Calculated properties

RhNi4Mn in C2/m, #12 by r2SCAN → V/N 12 Å3/atom
gallium sesquioxide (Ga2O3) in C2/m, #12 by HSE06 → V/N 11 Å3/atom
Zr2CS MAX phase in P63/mmc, +1.5% biaxial strain in the (10-10) plane by PBEsol → V/N 15 Å3/atom; vs expt.: unstrained Zr2CS (P63/mmc): volume 15.12 Å³/atom (diffraction)
IrRhNi2 in I-4m2, #119 by r2SCAN → V/N 12 Å3/atom
Ce2CaSe2F4 in I4/mmm, #139 by r2SCAN → V/N 18 Å3/atom
Co2Mn in Fd-3m, #227 by r2SCAN → V/N 12 Å3/atom
TaMn2Al5 in I4/mmm by r2SCAN → V/N 15 Å3/atom
β-plumbic oxide by PBEsol → V/N 14 Å3/atom; vs expt.: volume 13.88 Å³/atom (diffraction)
K3CeNb2O8 in P-3m1 by r²SCAN+U → V/N 19 Å3/atom
Zn6Mg2CaSr7 in Fmm2, #42 by PBEsol → V/N 29 Å3/atom
NiZr3Ge2 in Pnma, #62 by r2SCAN → V/N 18 Å3/atom
CaHg2Cd2S5 in Imm2 by r2SCAN → V/N 27 Å3/atom
SnCr2Ag2S6 in C2/m, #12 by PBEsol → V/N 22 Å3/atom
BiRhLaO6 in P312, #149 by MACE-MPA-0 (machine-learned potential) → V/N 15 Å3/atom
TiSc2N3 in I4/mmm, #139 by HSE06 → V/N 11 Å3/atom
Ti4FeZn3 in P4/mmm by r2SCAN → V/N 15 Å3/atom
ZrHf3C2 in Pm, #6 by PBEsol → V/N 16 Å3/atom
VCuF4 in P2_1/c, #14 by r2SCAN → V/N 11 Å3/atom
GaIn2NaI4 in P2/m, #10, +0.75% axial strain in the [001] direction by PBEsol → V/N 36 Å3/atom
Ga3In3Sc4La2 in I4/mmm, #139 by r²SCAN+SOC → V/N 23 Å3/atom
copper(II) orthophosphate (Cu3(PO4)2) in P-1, #2 by r²SCAN+U → V/N 11 Å3/atom; vs expt.: volume 10.82 Å³/atom (diffraction)
ZnCd4STe4 in R3m, #160 by r²SCAN+SOC → V/N 32 Å3/atom
Sc3InSe4 in Pm by r²SCAN+rVV10 → V/N 24 Å3/atom
CaZn1.2Ni3.8 in P6/mmm, #191, random substitutional alloy by r2SCAN → V/N 14 Å3/atom
TiPd7 in Fm-3m by HSE06 → V/N 15 Å3/atom
SnB2O3H2 in P31m, #157 by r²SCAN+rVV10 → V/N 10 Å3/atom
Al3RuNi in Cmme, #67, superlattice with a 2 + 2 repeat by r2SCAN → V/N 13 Å3/atom
He in Im-3m, at 2 GPa by optB86b-vdW → V/N 11 Å3/atom
LaTeO4Cl in C2/m, #12 by r2SCAN → V/N 20 Å3/atom
trigonal potassium germanium fluoride, (0001) biaxial strain, ε = +2.4% by MACE-MPA-0 (machine-learned potential) → V/N 16 Å3/atom; vs expt.: unstrained K2GeF6 (P-3m1): volume 14.13 Å³/atom (diffraction)
Fr2S2 in Immm, #71 by r²SCAN+rVV10 → V/N 44 Å3/atom
Ni8Pt3Zn in P4/mmm by PBEsol → V/N 12 Å3/atom